compound, space group, system, method, result, measured
monoclinic Tl3Cr2UTe6, C2/m, -, r2SCAN+rVV10, energy above the hull (EAH) 29 meV atom⁻¹; cohesive energy (E_coh) 3.50 eV/atom; total density of states (TDOS) at EF 0.26 per eV per atom; unenhanced Sommerfeld coefficient γ 7.2 mJ/(mol K²); calculated density 7.79 g/cm³; formation energy per atom including spin-orbit coupling -0.503 eV/atom, -
tetragonal MoCu5, P4/mmm, -, DFT-r2SCAN, energy above the hull (EAH) 92 meV atom⁻¹; cohesive energy (E_coh) 4.09 eV/atom; total density of states (TDOS) at EF 0.43 per eV per atom; unenhanced Sommerfeld coefficient γ 6.12 mJ/(mol K²); calculated density 9.41 g/cm³, -
monoclinic Sc4AuAsSe2, P2/m, -, DFT-r2SCAN, energy above the hull (EAH) 76 meV atom⁻¹; cohesive energy (E_coh) 4.91 eV/atom; total density of states (TDOS) at EF 0.57 per eV per atom; unenhanced Sommerfeld coefficient γ 10.80 mJ/(mol K²); calculated density 6.08 g/cm³; formation energy per atom including spin-orbit coupling -1.496 eV/atom, -
cubic BaSrSn, F-43m, -, DFT-r2SCAN, minimum optical phonon frequency ω_min at the Γ point (imaginary modes negative) 94.71 cm^-1; mean linear expansion coefficient α at room temperature 14.27 ×10⁻⁶ K⁻¹; average Grüneisen parameter at room temperature 1.170; Cp (300 K) 74.94 J/(mol K); entropy S at T = 298.15 K 150.15 J/(mol K), -
sarcopside-type Ni3(PO4)2, P21/c, -, r2SCAN+U, CV at 50 K 22 J/(mol K); CV at 100 K 79 J/(mol K); CV at 200 K 166 J/(mol K); CV at 298 K 216 J/(mol K); CV at 600 K 283 J/(mol K); CV at 1000 K 308 J/(mol K), -
Gd2S3-type scandium oxide (Sc2O3), Pnma, -, harmonic phonons in HSE06 (as a correction to r2SCAN's), "HSE06 vibrational entropy S_vib at 298 K 84.5 J/(mol K); heat capacity at 298 K in the harmonic approximation (HSE06) 94.5 J/(mol K); upper-to-lower edge frequency ratio of the lowest phonon band gap (HSE06, 1 if no gap) 1; highest Γ-point phonon frequency without LO-TO splitting (HSE06) 692 cm^-1; largest imaginary phonon frequency (HSE06, given as negative, 0 if none) 0 cm^-1; lowest HSE06 optical phonon frequency at Γ (negative if imaginary) 81 cm^-1", "Sc2O3 (Ia-3): highest zone-centre phonon 669 cm⁻¹ (powder, Raman); Sc2O3 (cubic, Ia-3): heat capacity 94 J/(mol K); Sc2O3 (phase not stated): standard entropy 18.4 cal/(mol K) (298.15 K, includes estimated entropy below lowest measured temperature, cryogenic calorimetry)"
tetragonal CaCuAgGe2, I-4m2, -, DFT-r2SCAN, energy above the hull (EAH) 45 meV atom⁻¹; cohesive energy (E_coh) 3.65 eV/atom; total density of states (TDOS) at EF 0.29 per eV per atom; unenhanced Sommerfeld coefficient γ 3.40 mJ/(mol K²); calculated density 6.28 g/cm³, -
rhombohedral Ta4Mo, R-3m, +0.75% uniaxial strain along [11-20], PBEsol+DMFT, electronic specific-heat coefficient γ 12.265 mJ/(mol K²), -
monoclinic Ti4MoBi, C2/m, -, DFT-r2SCAN, energy above the hull (EAH) 38 meV atom⁻¹; cohesive energy (E_coh) 4.57 eV/atom; total density of states (TDOS) at EF 0.54 per eV per atom; unenhanced Sommerfeld coefficient γ 7.62 mJ/(mol K²); calculated density 7.74 g/cm³; formation energy per atom including spin-orbit coupling -0.110 eV/atom, -
cubic ZnNi3S4, P-43m, -, PBEsol+DMFT, electronic specific-heat coefficient γ 22.440 mJ/(mol K²), -
hexagonal CaPt6B2, P6/mmm, -, DFT-r2SCAN, energy above the hull (EAH) 0.0 meV atom⁻¹; cohesive energy (E_coh) 6.04 eV/atom; total density of states (TDOS) at EF 0.28 per eV per atom; unenhanced Sommerfeld coefficient γ 5.85 mJ/(mol K²); calculated density 13.91 g/cm³; formation energy per atom including spin-orbit coupling -0.605 eV/atom, -
BaPr2CoS5, I4/mcm, -, DFT-r2SCAN, CV at 50 K 72.0 J/(mol K); CV at 100 K 142.2 J/(mol K); CV at 200 K 193.5 J/(mol K); CV at 298 K 208.8 J/(mol K); CV at 600 K 220.5 J/(mol K); CV at 1000 K 223.2 J/(mol K), -